Simulation summary

[r2SCAN] Th2Co17 [R-3m]: E above hull = 0.0 meV per atom, cohesive energy E_c = 4.91 eV per atom, density of states at the Fermi energy = 1.02 per eV per atom, unrenormalised electronic heat capacity coefficient = 45.6 mJ/(mol K²), density ρ = 9.96 g/cm³, heat of formation with spin-orbit effects included = -0.064 eV per atom
[r2SCAN] Nb5Cu4Ge4 [#87]: E above hull = 0.0 meV per atom, cohesive energy E_c = 5.25 eV per atom, density of states at the Fermi energy = 0.29 per eV per atom, unrenormalised electronic heat capacity coefficient = 8.7 mJ/(mol K²), density ρ = 8.60 g/cm³
[r2SCAN] Mg4Pd2Sn5 [#10]: E above hull = 81 meV per atom, cohesive energy E_c = 3.14 eV per atom, density of states at the Fermi energy = 0.37 per eV per atom, unrenormalised electronic heat capacity coefficient = 9.5 mJ/(mol K²), density ρ = 6.34 g/cm³, heat of formation with spin-orbit effects included = -0.288 eV per atom
[r2SCAN] Nb4GaSi [#124]: E above hull = 41 meV per atom, cohesive energy E_c = 6.03 eV per atom, density of states at the Fermi energy = 0.65 per eV per atom, unrenormalised electronic heat capacity coefficient = 9.24 mJ/(mol K²), density ρ = 7.80 g/cm³
[r2SCAN] Mg2Rh2Ga3 [#12]: E above hull = 27 meV per atom, cohesive energy E_c = 3.82 eV per atom, density of states at the Fermi energy = 0.32 per eV per atom, unrenormalised electronic heat capacity coefficient = 5.25 mJ/(mol K²), density ρ = 6.63 g/cm³
[r2SCAN] Pt2Al [#62]: E above hull = 0.0 meV per atom, cohesive energy E_c = 5.89 eV per atom, density of states at the Fermi energy = 0.36 per eV per atom, unrenormalised electronic heat capacity coefficient = 2.55 mJ/(mol K²), density ρ = 15.82 g/cm³, heat of formation with spin-orbit effects included = -0.863 eV per atom [observed: Pt2Al (Pmma): formation enthalpy = -264 kJ/mol (quoted from the de Boer 1988 and Pretorius 1991 compilations)]
[r2SCAN] HfMnPt2 [#123]: E above hull = 67 meV per atom, cohesive energy E_c = 6.16 eV per atom, density of states at the Fermi energy = 0.44 per eV per atom, unrenormalised electronic heat capacity coefficient = 4.12 mJ/(mol K²), density ρ = 15.61 g/cm³, heat of formation with spin-orbit effects included = -0.906 eV per atom
[r2SCAN] Pt7Al3 [#12]: E above hull = 23 meV per atom, cohesive energy E_c = 5.87 eV per atom, density of states at the Fermi energy = 0.37 per eV per atom, unrenormalised electronic heat capacity coefficient = 8.8 mJ/(mol K²), density ρ = 16.34 g/cm³, heat of formation with spin-orbit effects included = -0.779 eV per atom
[r2SCAN] Sr2Sc2Sn2O [#139]: E above hull = 0.0 meV per atom, cohesive energy E_c = 4.54 eV per atom, density of states at the Fermi energy = 0.05 per eV per atom, unrenormalised electronic heat capacity coefficient = 0.84 mJ/(mol K²), density ρ = 4.87 g/cm³, heat of formation with spin-orbit effects included = -1.536 eV per atom
[r²SCAN+rVV10] AgAuSn2Se4 [Fmm2]: E above hull = 172 meV per atom, cohesive energy E_c = 3.27 eV per atom, density of states at the Fermi energy = 0.15 per eV per atom, unrenormalised electronic heat capacity coefficient = 2.88 mJ/(mol K²), density ρ = 6.60 g/cm³, heat of formation with spin-orbit effects included = -0.170 eV per atom
[r²SCAN+rVV10] La2YTe4 [#122]: E above hull = 52 meV per atom, cohesive energy E_c = 5.02 eV per atom, density of states at the Fermi energy = 0.80 per eV per atom, unrenormalised electronic heat capacity coefficient = 13.23 mJ/(mol K²), density ρ = 6.71 g/cm³, heat of formation with spin-orbit effects included = -1.750 eV per atom
[r2SCAN] WCr3 [P4/mmm]: E above hull = 136 meV per atom, cohesive energy E_c = 4.47 eV per atom, density of states at the Fermi energy = 0.20 per eV per atom, unrenormalised electronic heat capacity coefficient = 1.92 mJ/(mol K²), density ρ = 10.57 g/cm³, heat of formation with spin-orbit effects included = 0.141 eV per atom